DFT results

* tetragonal AuRu₂Ti₃ (P4/mmm, no. 123): r2SCAN+SOC formation energy per atom -0.66 eV atom⁻¹
* monoclinic Am₂RbSbS₈ (Cm, no. 8): r2SCAN+rVV10 site-resolved magnetic moment (Am) 5.55 Bohr magnetons
* monoclinic Ti₃GeO₇ (P2₁/m, no. 11): r2SCAN+U shifted to the HSE06 gap lowest photon energy with direct absorption coefficient α_dir ≥ 1 μm⁻¹ 3.30 eV, calculated onset energy in excess of the band gap E_g 0.35 eV, lowest photon energy with direct absorption coefficient α_dir ≥ 10 μm⁻¹ 4.09 eV, coefficient of direct absorption for 589 nm light 0.00 per μm, η_max of an ideal 0.5 μm thick solar cell (direct transitions only) 1.9 %
* tetragonal Au₂CeSi₂ (I4/mmm, no. 139): DFT (r2SCAN) average partial charge on cerium by Bader partitioning 1.59 e, average partial charge on gold by Bader partitioning -0.89 e, average partial charge on silicon by Bader partitioning 0.09 e
* GdCu2In (Fm-3m), (110) surface, 4.6 Å film: DFT (PBEsol) nearest-neighbor distance averaged over all atoms 2.695 Å, extent of the slab's atomic coordinates along the surface normal 2.836 Å, shortest interatomic contact 2.655 Å
* orthorhombic Ni₅Fe (Cmmm, no. 65): DFT (r2SCAN) linear strain along a (%) per 1% increase in volume 0.33, axial strain ε_b (%) at a volume strain of 1% 0.32, percent change in lattice parameter c per 1% change in volume 0.34
* PdSn2 (I41/acd): DFT (LDA) formation energy per atom -0.43 eV atom⁻¹; vs measured: formation enthalpy = -150 kJ/mol, or -0.518 eV per atom (at 300 K, by direct drop calorimetry)
* trigonal Zr₅Te₆(101̄0) surface (P3̄m1, no. 164), terminated by Te over 2 Te, 2 Zr and Zr: r2SCAN+rVV10 vacuum work function 4.26 eV
* orthorhombic TiSc₂O₅ (Cmc2₁, no. 36): r2SCAN+U+rVV10 elastic shear modulus 71 GPa, E 188 GPa
* hexagonal Sn₂InFe₃ (P6/mmm, no. 191): mTASK density of electronic states g(E) within roughly 0.4 eV on either side of the Fermi level 0.383 states/eV per atom, max. atomic spin moment m_s 2.634 Bohr magnetons
* rhombohedral ZrIn₃Sc₃Se₈ (R3̄m, no. 166), substitutional Al on the Zr site (Al_Zr), under the most favorable growth conditions for the defect: r2SCAN+rVV10 with HSE06 band edges formation energy in the 0 charge state with the Fermi level at the valence band maximum 0.62 eV, formation energy in the -1 charge state with the Fermi level at the valence band maximum 0.62 eV
* tetragonal GaInPd₂Ca (P4/nmm, no. 129): DFT (r2SCAN) elastic shear modulus 15.7 GPa, E 44.4 GPa, transverse contraction ratio 0.41, crystallographic density D_x 7.13 g/cm3, bulk modulus under hydrostatic loading 84.0 GPa, universal anisotropy factor A_U 0.81